DFT results

A (110) thin film of CoRh (thickness ≈ 9 Å, indexed as {100} in the underlying cubic cell, Al substituted for the outermost Co) was studied in PBEsol+DMFT, where its electronic heat capacity coefficient γ equals 14.956 mJ/(mol K²).
Within r²SCAN, CrS3U (Pnma, orthorhombic) is found to have an energy above hull of 0.0 meV/atom, a cohesive energy of 5.07 eV/atom, a states at Fermi level of 0.61 per eV per atom, an unenhanced Sommerfeld coefficient of 7.20 mJ/(mol K²), a density of 6.48 g/cm³ and a formation energy with spin-orbit coupling of -1.490 eV/atom. Experiment gives it a density of 6.5 g/cm³ (ScYS3 type, single crystal, directly measured, not X-ray density).
Rh4Y3Zr (P4/mmm, tetragonal) was studied in r²SCAN, where its energy above hull equals 8 meV/atom, its cohesive energy equals 5.84 eV/atom, its states at Fermi level equals 0.50 per eV per atom, its unenhanced Sommerfeld coefficient equals 9.44 mJ/(mol K²) and its density equals 8.23 g/cm³.
O4RhSr2 (I4/mmm, tetragonal) (j: 0.2, double counting: following, bands: pbesol, kelvin: 600) was studied in PBEsol+DMFT at 600 K with J = 0.2 eV, paramagnetic, where its paramagnet's gap by DMFT equals 0.0 eV, its mass enhancement by DMFT equals 1.46, its electronic heat capacity coefficient γ by DMFT, per formula unit equals 18.1 mJ/(mol K²), its paramagnet's largest lasting local moment along one axis by DMFT equals 0.35 μB and its largest instantaneous local moment along one axis by DMFT equals 1.31 μB. In the lab, O4RhSr2 (I41/acd) shows a Sommerfeld coefficient of 17.71 mJ/(mol K²) (from 1.5 to 7 K, from the heat capacity, on a single crystal).
Within PBEsol+DMFT, a (100) thin film of CuRh2W (film thickness ca. 8 Å, Miller indices {110} referred to the underlying tetragonal lattice) is found to have an electronic heat capacity coefficient γ of 13.832 mJ/(mol K²).
ordered Sc0.5Al0.5N (R3m, rhombohedral) was studied in GGA-PBEsol, where its entropy at 298.15 K equals 26.96 J/(mol K).
Within r²SCAN, AlMnS7Y3 (P6_3, hexagonal) is found to have an isochoric heat capacity (50 K) of 61 J/(mol K), an isochoric heat capacity (100 K) of 156 J/(mol K), an isochoric heat capacity (200 K) of 242 J/(mol K), an isochoric heat capacity (298 K) of 270 J/(mol K), an isochoric heat capacity (600 K) of 292 J/(mol K) and an isochoric heat capacity (1000 K) of 296 J/(mol K).
Within r²SCAN, CuMgZr (I4mm, tetragonal) is found to have an energy above hull of 97 meV/atom, a cohesive energy of 3.80 eV/atom, a states at Fermi level of 0.71 per eV per atom, an unenhanced Sommerfeld coefficient of 5.04 mJ/(mol K²) and a density of 5.35 g/cm³.
Within r2SCAN+rVV10, B0.45N0.45H0.1 glass (density 3.070 g/cm³) (remark: a learned potential made the glass; the glass is under strong stress) is found to have a vibrational entropy at 300 K of 0.559 k_B per atom and a zero-point energy of 169 meV/atom.
Within r²SCAN, FeZnGe4 (I4/mcm) is found to have an energy above hull of 191 meV/atom, a cohesive energy of 3.43 eV/atom, a states at Fermi level of 0.19 per eV per atom, an unenhanced Sommerfeld coefficient of 2.70 mJ/(mol K²) and a density of 7.36 g/cm³.
Co2Al3 (I4/mmm) (at 3 GPa) was studied in PBEsol+DMFT, where its electronic heat capacity coefficient γ equals 18.515 mJ/(mol K²).
Within r²SCAN, As4Ni4Ta5 (I4/m, tetragonal) is found to have an energy above hull of 50 meV/atom, a cohesive energy of 5.84 eV/atom, a states at Fermi level of 0.39 per eV per atom, an unenhanced Sommerfeld coefficient of 12.1 mJ/(mol K²), a density of 12.82 g/cm³ and a formation energy with spin-orbit coupling of -0.461 eV/atom.
Within PBEsol+DMFT, Ga3Ni (P4_2/mnm, tetragonal) is found to have an electronic heat capacity coefficient γ of 4.604 mJ/(mol K²).
Within PBEsol+DMFT, VCr3Ru4 (Im-3m) is found to have an electronic heat capacity coefficient γ of 92.00 mJ/(mol K²).
Within r²SCAN, LaPtAs (P63/mmc) is found to have an energy above hull of 0.0 meV/atom, a cohesive energy of 5.63 eV/atom, a states at Fermi level of 0.21 per eV per atom, an unenhanced Sommerfeld coefficient of 1.47 mJ/(mol K²), a density of 10.04 g/cm³ and a formation energy with spin-orbit coupling of -1.453 eV/atom.
As4BaNi2 (Fddd, orthorhombic) was studied in r²SCAN, where its energy above hull equals 36 meV/atom, its cohesive energy equals 3.82 eV/atom, its states at Fermi level equals 0.44 per eV per atom, its unenhanced Sommerfeld coefficient equals 7.35 mJ/(mol K²) and its density equals 6.30 g/cm³.
Within r²SCAN, CuLa3Ru (C2/m, monoclinic) is found to have an energy above hull of 70 meV/atom, a cohesive energy of 4.59 eV/atom, a states at Fermi level of 0.67 per eV per atom, an unenhanced Sommerfeld coefficient of 7.90 mJ/(mol K²) and a density of 7.19 g/cm³.
LiMoOP (Pmma, orthorhombic) ((100) in-plane biaxial strain of +2.4%) was studied in PBEsol+DMFT, where its electronic heat capacity coefficient γ equals 11.616 mJ/(mol K²).
O6PdSbSr (P312, trigonal) was studied in r²SCAN, where its energy above hull equals 94 meV/atom, its cohesive energy equals 4.32 eV/atom, its states at Fermi level equals 0.58 per eV per atom, its unenhanced Sommerfeld coefficient equals 12.42 mJ/(mol K²), its density equals 5.33 g/cm³ and its formation energy with spin-orbit coupling equals -1.485 eV/atom.
ZrGe (Pnma) was studied in r²SCAN, where its energy above hull equals 0.0 meV/atom, its cohesive energy equals 5.66 eV/atom, its states at Fermi level equals 0.17 per eV per atom, its unenhanced Sommerfeld coefficient equals 0.82 mJ/(mol K²) and its density equals 7.23 g/cm³.
BaPtIn3 (P4/nmm) was studied in r²SCAN, where its energy above hull equals 0.0 meV/atom, its cohesive energy equals 3.68 eV/atom, its states at Fermi level equals 0.53 per eV per atom, its unenhanced Sommerfeld coefficient equals 6.20 mJ/(mol K²), its density equals 8.33 g/cm³ and its formation energy with spin-orbit coupling equals -0.689 eV/atom.
Ir5Mo2Pd (Amm2, orthorhombic) was studied in r²SCAN, where its energy above hull equals 70 meV/atom, its cohesive energy equals 6.62 eV/atom, its states at Fermi level equals 0.65 per eV per atom, its unenhanced Sommerfeld coefficient equals 12.32 mJ/(mol K²), its density equals 18.09 g/cm³ and its formation energy with spin-orbit coupling equals -0.250 eV/atom.
FeO6Sc2Y (Pc, monoclinic) was studied in PET-OMat, harmonic, at constant volume, on a structure that the potential relaxed and DFT didn't, where its harmonic heat capacity at 298 K by a learned potential equals 198 J/(mol K).
Within r2SCAN+rVV10, CsS4Ta2 (Pnnm, orthorhombic) is found to have an energy above hull of 0.0 meV/atom, a cohesive energy of 5.65 eV/atom, a states at Fermi level of 0.33 per eV per atom, an unenhanced Sommerfeld coefficient of 5.46 mJ/(mol K²), a density of 6.07 g/cm³ and a formation energy with spin-orbit coupling of -1.392 eV/atom.